First-principles data

crystal	space group	case	functional	result	measured
Ag2HgSiSe3Te	Cm	-	HSE06	lattice constant a 8.500 Å; length of lattice vector b 8.372 Å; unit-cell edge length c 7.420 Å; mass per unit volume 6.143 g cm⁻³; mean nearest-neighbour distance 2.462 Å; conventional unit-cell parameter β 124.1 °	-
FeRbSe2	#15	(010)-plane biaxial strain: +1.6%	HSE06	lattice constant a 7.763 Å; length of lattice vector b 12.20 Å; unit-cell edge length c 5.920 Å; mass per unit volume 3.842 g cm⁻³; mean nearest-neighbour distance 2.708 Å; shortest Fe nearest-neighbour distance 2.389 Å	FeRbSe2 (C2/c): a = 7.476, b = 12.1, c = 5.666 Å (295 K, powder X-ray diffraction, on the paper's own axes)
Sn3Si2Ge	#44	(001)-plane biaxial strain: -1%	HSE06	lattice constant a 4.232 Å; length of lattice vector b 12.60 Å; unit-cell edge length c 6.101 Å; mass per unit volume 4.949 g cm⁻³; mean nearest-neighbour distance 2.502 Å; shortest Si nearest-neighbour distance 2.400 Å	-
Fe13Si2	#12	-	PBEsol	lattice constant a 11.75 Å; length of lattice vector b 3.911 Å; unit-cell edge length c 7.268 Å; mass per unit volume 8.075 g cm⁻³; mean nearest-neighbour distance 2.392 Å; conventional unit-cell parameter β 105.6 °	-
CdIn2O4 (cadmium indium oxide)	#141	vanadium-on-Cd substitution, 1 in every 4 substituted	r2SCAN	lattice constant a 6.473 Å; unit-cell edge length c 9.197 Å; ⟨d⟩ from the doped site to its 4 NNs 1.968 Å; volumetric strain based on volume per atom -1.042 %	-
Rb2PbSnF6	R3	-	PBEsol	lattice constant a 6.807 Å; unit-cell edge length c 15.10 Å	-
IrGe	#194	-	r2SCAN	lattice constant a 3.689 Å; unit-cell edge length c 5.489 Å; mass per unit volume 13.60 g cm⁻³; mean nearest-neighbour distance 2.533 Å; average distance d_avg from Ge to the 6 nearest atoms 2.533 Å	-
K2ThPbSeS3	Pm	-	r2SCAN	lattice constant a 7.458 Å; length of lattice vector b 4.296 Å; unit-cell edge length c 7.764 Å; mass per unit volume 4.873 g cm⁻³; mean nearest-neighbour distance 2.937 Å; conventional unit-cell parameter β 108.4 °	-
orthorhombic zirconium(IV) molybdate	-	-	r2SCAN	lattice constant a 5.908 Å; length of lattice vector b 7.341 Å; unit-cell edge length c 9.195 Å; mass per unit volume 3.424 g cm⁻³; mean nearest-neighbour distance 1.782 Å; shortest O nearest-neighbour distance 1.691 Å	a = 5.88, b = 7.316, c = 9.139 Å (diffraction, on the paper's own axes); ZrMo2O8 (phase not stated): density 3.9 g/cm³
MgCN2 (magnesium carbodiimide)	#194	-	r2SCAN	lattice constant a 3.253 Å; unit-cell edge length c 9.423 Å; mass per unit volume 2.474 g cm⁻³; mean nearest-neighbour distance 1.467 Å	-